With HSE06, we obtain for BiMnO3 (C2/c) a calculated band gap of 1.64 eV. In the lab, it shows a band gap of 0.9 eV (monoclinic distorted perovskite, powder, soft X-ray emission and absorption).